{"compound": "D019 Ni₃Zr", "method": "GGA-PBEsol", "volume per atom [A^3/atom]": 12.6, "measured": "volume = 13.27 Å³/atom (diffraction)"}
{"compound": "ZnSiN2", "space_group": "R3m", "system": "-3% biaxial strain in the (0001) plane", "method": "SevenNet-l3i5+D3(BJ) (machine-learned potential)", "volume per atom [A^3/atom]": 10.0}
{"compound": "CaPt5", "space_group": "P6/mmm", "method": "PET-OMAD-S (machine-learned potential)", "volume per atom [A^3/atom]": 17.8}
{"compound": "Ag₃IBr₂Cl₂", "space_group": "C2/m", "method": "r²SCAN+D4", "volume per atom [A^3/atom]": 25.6}